Simulation summary

Crystal & Symmetry & System & Functional & Static ε$_{r}$ & measured \\
\hline
InAl2P2As & I-4m2 & - & DFT (PBEsol) & 12 & - \\
3R-copper aluminum oxide & - & (0001) biaxial strain, ε = -2.4% & DFT (PBE) & 10 & unstrained CuAlO2 (R-3m): static permittivity 9.3 (single crystal, in the basal plane, infrared reflectance and fringe fit) \\
rock-salt AgCl & Fm-3m & - & PBE+D3(BJ) & 12 & static permittivity 11.14 (low frequency (e.g. 60 Hz or 1 kHz)) \\
Cs2FBr & R-3m & - & DFT (PBE) & 10 & - \\
trigonal Al$_{2}$PAs & P3m1, no. 156 & -3% strain along [0001], no Poisson relaxation & DFT (PBEsol) & 11 & - \\
orthorhombic HfTiZr$_{2}$O$_{8}$ (hafnium titanium zirconium oxide) & C222, no. 21 & - & DFT (PBE) & 25 & - \\
tetragonal YPaO$_{4}$ (yttrium protactinium oxide) & I4$_{1}$/amd, no. 141 & (001) biaxial strain, ε = +3% & DFT (PBEsol) & 27 & - \\
orthorhombic WTeSe & Pnma, no. 62 & - & r2SCAN meta-GGA & 12 & - \\
tetragonal Rb$_{2}$SrHfO$_{4}$ (rubidium strontium hafnium oxide) & I$\bar{4}$, no. 82 & - & r2SCAN meta-GGA & 10 & - \\
cubic Rb$_{2}$GaAlF$_{6}$ (rubidium gallium aluminum fluoride) & Fm$\bar{3}$m, no. 225 & - & r2SCAN meta-GGA & 14 & - \\
rhombohedral Mg$_{2}$HfSnO$_{6}$ (magnesium hafnium tin oxide) & R3, no. 146 & - & DFT (PBEsol) & 14 & - \\
tetragonal CuInSi$_{2}$As$_{4}$ & I$\bar{4}$, no. 82 & - & r2SCAN+rVV10 & 15 & - \\